Computed values

Within PBEsol+DMFT at 600 K with a fixed double counting, Fe9S8 in Fm-3m (double counting: fixed, kelvin: 600) is found to have a proportion of states on the magnetic ions at the poorer edge of the DMFT band gap, defined as 0 if the gap is absent or set by a broad band of 0.0 %. Within r2SCAN+rVV10, Na₃PSe₃S in R3m, rhombohedral is found to have a net magnetization of 0.00 μB/atom. Within r2SCAN+U, CuVF8 in P-1 is found to have a mass per unit volume of 3.51 g cm⁻³ and a decomposition energy (negative if stable) of 142 meV per atom. MoAs₂P₂ in C2/c, monoclinic was studied in DFT (r2SCAN), where its decomposition energy (negative if stable) equals 133 meV per atom, its cohesive energy of the solid equals 3.83 eV per atom and its total DOS at the Fermi energy equals 0.13 per eV per atom. TiWC in P3m1, trigonal was studied in DFT (PBEsol), where its min. optical phonon freq. at Γ (imag. as negative) equals 186.2 cm-1. ZnCS₃ in R3̄c, rhombohedral was studied in RPBE, where its hole effective mass mh* harmonically averaged over directions equals 0.885 m_0. Within DFT (r2SCAN), LiY₂S₂F₃ in P4mm, tetragonal is found to have a mass per unit volume of 4.01 g cm⁻³, a decomposition energy (negative if stable) of 34 meV per atom and a cohesive energy of the solid of 5.57 eV per atom. TlS (thallium monosulfide) in Immm, orthorhombic was studied in r2SCAN+rVV10, where its V/N equals 30.3 Å³ per atom. Experimentally, TlS (I4/mcm) has a volume of 25.76 Å³/atom (diffraction). Within DFT (PBEsol), hexagonal close-packed lutetium (+1% (0001) biaxial strain) is found to have a cell length a of 3.480 Å, a length of lattice vector c of 5.328 Å, a mass per unit volume of 10.40 g cm⁻³, an average nearest-neighbor distance ⟨dNN⟩ of 3.337 Å, a minimum first-shell distance around Lu of 3.337 Å and a longest Lu–X distance (X = first-shell neighbor) of 3.480 Å. When unstrained Lu (P63/mmc) is measured, a = 3.5, c = 5.5 Å (293 K). When unstrained Lu (α, hcp, P63/mmc) is measured, the density is 9.84 g/cm³ (293 K). KMgBO₃ in C2/m, monoclinic was studied in r2SCAN+rVV10 (remark: without LO-TO splitting), where its ω_max(Γ) equals 1292 cm-1. Within r2SCAN+rVV10, Mn₃S₃·2H₂O in C2, monoclinic is found to have an enthalpy of formation of -1.02 eV per atom. Within r2SCAN+rVV10, Ti₇C₄O₄ in P3̄m1, trigonal is found to have a mass per unit volume of 4.80 g cm⁻³, a decomposition energy (negative if stable) of 94 meV per atom, a cohesive energy of the solid of 7.06 eV per atom and a total DOS at the Fermi energy of 0.41 per eV per atom. Within DFT (r2SCAN), Sr4Pd9Ag4H2 in R-3m is found to have a net magnetization of 0.00 μB/atom. Within G0W0 with spin-orbit coupling, Zn4B6O13 in I-43m is found to have a calculated bandgap of 6.60 eV. In the lab, it shows a band gap of 5.82 eV (powder, absorption spectroscopy). Within AMSET (r2SCAN's bands fitted to HSE06's, with spin-orbit coupling), Cu2MgSiS4 in Pmn21 is found to have an AMSET hole drift mobility at T = 300 K of 36.7 cm² V⁻¹ s⁻¹, a p-type PF_max (AMSET, 300 K) of 7.7 μW/(cm K²), a thermoelectric power from AMSET for 10¹⁹ holes/cm³ at 300 K of 325 μV K⁻¹, a σ (p = 10¹⁹ cm⁻³, 300 K, AMSET) of 34 S/cm, a dimensionless figure of merit at 300 K, optimized over hole concentration, for an assumed phonon thermal conductivity of 0.18 and a hole mobility μh at 300 K along the second-highest-mobility axis (AMSET) of 20 cm² V⁻¹ s⁻¹. Within DFT (PBEsol), Na2MoO4 in Fd-3m is found to have a min. optical phonon freq. at Γ (imag. as negative) of 112.8 cm-1, an average lattice thermal conductivity at 300 K of 2.391 W m⁻¹ K⁻¹ and an average κL at 300 K (isotopically pure) of 2.440 W m⁻¹ K⁻¹.